Calculated properties

HfPt4Se9Te (P3m1, no. 156) was studied in rVV10, where its volume equals 23.2 A^3/atom. Experimentally, Ba2CuF6 (Cmce) has a volume of 15.09 Å³/atom (diffraction). Ba2CuF6 (Cmce, no. 64) was studied in r2SCAN+U+rVV10, where its volume equals 14.8 A^3/atom. Within rev-vdW-DF2, AuGaSe2 (I-42d, no. 122) is found to have a volume of 25.1 A^3/atom. PdAu2Sn4 (R-3m, no. 166) was studied in r2SCAN+SOC, where its volume equals 22.9 A^3/atom. Within DFT-HSE06, AgLiCdSiS4 (I-4, no. 82) is found to have a volume of 21.5 A^3/atom. In experiments on Ho6WO12 (R-3), the volume is 13.48 Å³/atom (diffraction). Within DFT-r2SCAN, Ho6WO12 (R-3, no. 148) is found to have a volume of 13.2 A^3/atom. Ta2NbTi3C3 (P3m1, no. 156) was studied in DFT-PBEsol, where its volume equals 13.2 A^3/atom. Sb2AlAs3 (P-3m1, no. 164) was studied in DFT-r2SCAN, where its volume equals 22.4 A^3/atom. Within DFT-r2SCAN, VMoCr2 (P4/mmm, no. 123) is found to have a volume of 13.2 A^3/atom. Li4AgAuSb2 (P-4m2, no. 115) ((2,2) superlattice) was studied in DFT-PBEsol, where its volume equals 17.4 A^3/atom. In the lab, TaSiAs (P4/nmm) shows a volume of 16.03 Å³/atom (diffraction). TaSiAs (P4/nmm) was studied in optB88-vdW, where its volume equals 16.6 A^3/atom. ordered MgS0.5Se0.5 (R-3m, no. 166) (-2% biaxial strain parallel to (0001)) was studied in MACE-MPA-0 (machine-learned potential), where its volume equals 18.7 A^3/atom.